First-principles data

rock-salt MgS [Fm-3m], +3% uniaxial strain along [001] by GW (G0W0@PBE) => theoretical band gap E<sub>g</sub> 4.04 eV
Y<sub>2</sub>Ni<sub>2</sub>Al [Immm] by DFT (r2SCAN) => theoretical band gap E<sub>g</sub> 0.00 eV
Ba2Tb2(CN2)5 [Cmcm] by hybrid DFT (HSE06) (remark: 4f levels left out) => theoretical band gap E<sub>g</sub> 4.07 eV
YSbSe<sub>3</sub> [Immm] by DFT-PBE => theoretical band gap E<sub>g</sub> 0.00 eV
fluorite CdF2 [Fm-3m] by DFT-PBE => theoretical band gap E<sub>g</sub> 2.87 eV; vs experimental value: band gap 8.0 eV (approximate value)
Tl<sub>2</sub>HgI<sub>4</sub> [Fd-3m] by r²SCAN+rVV10 => theoretical band gap E<sub>g</sub> 0.86 eV
RaGa<sub>2</sub>Te<sub>4</sub> [I422] by G0W0 with spin-orbit coupling => theoretical band gap E<sub>g</sub> 1.35 eV
cubic ZnSe, -2.4% axial strain along [001] at fixed cross-section by DFT-PBE => theoretical band gap E<sub>g</sub> 1.27 eV; vs experimental value: unstrained ZnSe (zincblende, F-43m): band gap 2.71 eV (300 K)
ordered HgI<sub>0.5</sub>Br<sub>0.5</sub> [I4mm] by r²SCAN+D4 => theoretical band gap E<sub>g</sub> 2.03 eV
zinc blende InP, +1.5% [001] uniaxial strain by hybrid DFT (HSE06) => theoretical band gap E<sub>g</sub> 1.43 eV; vs experimental value: unstrained InP (sphalerite, F-43m): band gap 1.35 eV (at Γ)
Föppl-structure LiO, +3% biaxial strain parallel to (11-20) by GLLB-SC => theoretical band gap E<sub>g</sub> 4.27 eV; vs experimental value: unstrained LiO (P63/mmc): optical gap 3.0 eV (powder, 295 K, UV/Vis diffuse reflectance)
hcp Ti, -2.4% biaxial strain parallel to (0001) by DFT (LDA) => theoretical band gap E<sub>g</sub> 0.00 eV; vs experimental value: unstrained Ti (P63/mmc): band gap 0 eV (a metal, no gap)
Y<sub>6</sub>Cu<sub>3</sub>I<sub>25</sub> [Cm] by r²SCAN+rVV10 => theoretical band gap E<sub>g</sub> 0.66 eV
inverse perovskite LiSrF<sub>3</sub> by DD-r²SCANH with spin-orbit coupling => theoretical band gap E<sub>g</sub> 12.72 eV
half-Heusler TiPtSn [F-43m] by PBEsol0 => theoretical band gap E<sub>g</sub> 2.20 eV
CsCuMn2S3 [Fmmm] by DFT-PBE => theoretical band gap E<sub>g</sub> 0.97 eV